According to hybrid DFT (HSE06), the (001) face of CuMg2O3 [C2/m, monoclinic] (Mg termination above O, from the bulk band edges) has a conduction band minimum below the vacuum level of 1.46 eV.
According to r²SCAN shifted to the HSE06 gap, barium germanate [P-62m, hexagonal] has a refractive index at 589 nm (E ⊥ c) of 1.72 and a nc(589 nm) of 1.78. In experiments on BaGeO3 (hexagonal), the refractive index is 1.726 (at 589 nm, greatest principal value).
According to DFT (PBEsol), V_Ni (q = 0) in NiAg2Zn5 [I4/mmm, tetragonal] (32 atoms/cell) has a DOS within ~0.4 eV of EF of 0.269 states/eV per atom.
According to r²SCAN shifted to the HSE06 gap, AgAuF3 [Pmmn] has a refractive index na at 589 nm of 2.02, a refractive index nb at 589 nm of 2.21 and a nc(589 nm) of 14.94.
According to hybrid DFT (HSE06), the (10-1) face of ammonium heptafluoroprotactinate [P2_1/c, monoclinic] (F termination above F, from the bulk band edges) has a surface ionisation energy of 10.40 eV.
At the a hybrid's calculation of manganese's light (HSE06 ΔSCF on r²SCAN+U's structure, scaled to measurement) level, LiSrAlF6 [P-31c] (ion: Mn2+, site: Sr) shows a luminescence energy of divalent manganese of 2.5 eV.
According to DFT (r2SCAN), SrY2MnN4 [Cmcm, orthorhombic] has an EFG tensor eigenvalue Vzz for Sr of 5.03 ×10²¹ V/m², a ηQ(Sr) of 0.29, an absolute value of eQV_zz/h at the strontium nucleus of 37.1 MHz, a maximum strontium nuclear quadrupole resonance (NQR) frequency of 6.14 MHz, an EFG tensor eigenvalue Vzz for Y of 2.68 ×10²¹ V/m² and a ηQ(Y) of 0.58.
At the r²SCAN+rVV10 level, RhPBr2 [P3m1, trigonal] shows a band gap pressure coefficient of -41.1 meV/GPa, a calculated band gap volume deformation potential of 1.56 eV, a calculated aV (lowest direct gap) of -0.02 eV and a bulk modulus (K) of 37.9 GPa.
At the DFT (r2SCAN) level, TiIr2Sn [I4/mmm, tetragonal] shows a DOS within ~0.4 eV of EF of 0.354 states/eV per atom and an ω_max(Γ) of the simulation cell of 308.9 cm-1.
According to DFT (r2SCAN), CaYIr2Ga [Imm2, orthorhombic] ([001], [100] shear strain component = +1.5%) has a calculated energy gap of 0.00 eV.
According to the study of a defect (r²SCAN, against HSE06's band edges), N_O in SrCa2O3 [P-3m1, trigonal] has a defect formation energy E_f (EF at midgap, most favorable chemical potentials) of 1.11 eV.
According to DFT (r2SCAN), Mg2IrAu [I4/mmm, tetragonal] has a calculated energy gap of 0.00 eV.
According to DFT (r2SCAN), Ca3Cu2In3 [C2/m, monoclinic] has a bulk modulus K of 43 GPa.
According to r²SCAN+rVV10, amorphous Zn43In33Ga24 oxide (remark: a learned potential made the glass; this method failed its lab check; its conductivities tend to be low) has an Allen–Feldman (AF) thermal conductivity at T = 300 K of 0.780 W/m·K and a heat diffusivity at 300 K of 0.299 mm²/s.
According to DFT (r2SCAN), TiVPt2 [P4/mmm, tetragonal] has an intraband plasma frequency of 4.02 eV, an RMS Fermi velocity of 4.26 ×10⁵ m/s, a bulk resistivity × electron mean free path of 14.4 ×10⁻¹⁶ Ω m², an ωp,min of 3.71 eV, a maximum plasma energy ħω_p of 4.57 eV and a best-axis ρλ of 10.9 ×10⁻¹⁶ Ω m².
According to r²SCAN+rVV10, C28H26N4O8 [P-1, triclinic] has a carbon 2p occupation number per atom of 2.7, a carbon 2p band centre (filled states only, valence band top at zero) of -4.75 eV, a hydrogen 1s occupation number per atom of 0.7, a hydrogen 1s band centre (filled states only, valence band top at zero) of -5.54 eV, an oxygen 2p occupation number per atom of 4.7 and an oxygen 2p band centre (filled states only, valence band top at zero) of -3.17 eV.